Calculated properties

ScPt₂Pd in P4/mmm
functional: HSEsol
volume: 15.3 Å³ per atom

In₅PSb₄ in R3m, +3% biaxial strain in the (0001) plane
functional: r2SCAN+SOC
volume: 34.7 Å³ per atom

K₂AgVCl₆ in P-3m1
functional: GGA-PBEsol
volume: 26.3 Å³ per atom

Te (tellurium) in P4₁
functional: r2SCAN+D3(BJ)
volume: 34.9 Å³ per atom
lab value: Te (P3121): volume 33.99 Å³/atom (diffraction)

FeSi2 in Fm-3m, +2.4% biaxial strain in the (001) plane
functional: LDA
volume: 12.7 Å³ per atom
lab value: unstrained FeSi2 (P4/mmm): volume 12.47 Å³/atom (diffraction)

Fe₅Be₅GaSi₄ in I4
functional: r²SCAN
volume: 9.7 Å³ per atom

As3PTe6 in Pm
functional: r2SCAN+D3(BJ)
volume: 28.1 Å³ per atom

Ba3BiAs in P21/c
functional: r2SCAN+rVV10
volume: 41.5 Å³ per atom

Sc₄Ga₅Si₂ in P2/m
functional: r²SCAN
volume: 18.2 Å³ per atom

CaLa₂Se₄ in I-42d
functional: HSEsol
volume: 25.5 Å³ per atom

Zr6VGa2 in P-62m
functional: r²SCAN
volume: 20.8 Å³ per atom

In₆NSb₂PAs₂ in Cm
functional: HSE
volume: 27.3 Å³ per atom

K2NpHfS4 in P2/m
functional: r²SCAN
volume: 24.6 Å³ per atom

Ti₂Ru₄Ni₂AlSi₃ in I4mm
functional: r²SCAN
volume: 12.8 Å³ per atom

GaAl₂P₂Sb in I-4m2, at 3 GPa
functional: PET-OMat-S (machine-learned potential)
volume: 22.8 Å³ per atom

MnNb₂Se₄ in C2/m
functional: r²SCAN
volume: 20.5 Å³ per atom

C₃H₆ClNO in P2₁/c
functional: r2SCAN+rVV10
volume: 9.8 Å³ per atom
lab value: volume 10.09 Å³/atom (173 K, diffraction)

RbLaS₂ in R-3m
functional: r²SCAN
volume: 30.8 Å³ per atom
lab value: volume 30.54 Å³/atom (293 K, diffraction)

BaTa3Zn5 in P-3m1
functional: r²SCAN
volume: 20.8 Å³ per atom

Na₂S₅ (sodium pentasulfide) in Pnma
functional: r2SCAN+rVV10
volume: 22.4 Å³ per atom
lab value: volume 23.19 Å³/atom (diffraction)

MoCu₂Ni in P4/mmm
functional: HSE
remark: doubtful: a missing or small moment may come from starting with too little spin, or none
volume: 12.7 Å³ per atom

Be₂Ga₂Al₄O₁₁ in C2/c
functional: r²SCAN
volume: 8.9 Å³ per atom

TiPdP in Pnma
functional: r²SCAN
volume: 14.4 Å³ per atom

YbOs₂P₂ in I4/mmm
functional: r²SCAN
volume: 15.7 Å³ per atom

Si3Al5 in Cmmm
functional: HSE
volume: 15.5 Å³ per atom

Sc₂MnSn₂ in C2/m
functional: r²SCAN
volume: 22.0 Å³ per atom

K3NpF6 in P21/c
functional: r2SCAN+U
volume: 19.6 Å³ per atom

Ni2Pd3Cu4 in C2/m
functional: r²SCAN
volume: 12.5 Å³ per atom

NaAgPuCl₆ in P-31c
functional: r2SCAN+rVV10
volume: 25.9 Å³ per atom

Tl₂CdSnSe₄ in I-42m
functional: revPBE+D3
volume: 27.1 Å³ per atom

YZrZn in P4/nmm
functional: r²SCAN
volume: 23.7 Å³ per atom

antiperovskite Mn3NiN in Pm-3m
functional: r²SCAN
volume: 11.7 Å³ per atom
lab value: volume 11.74 Å³/atom (diffraction)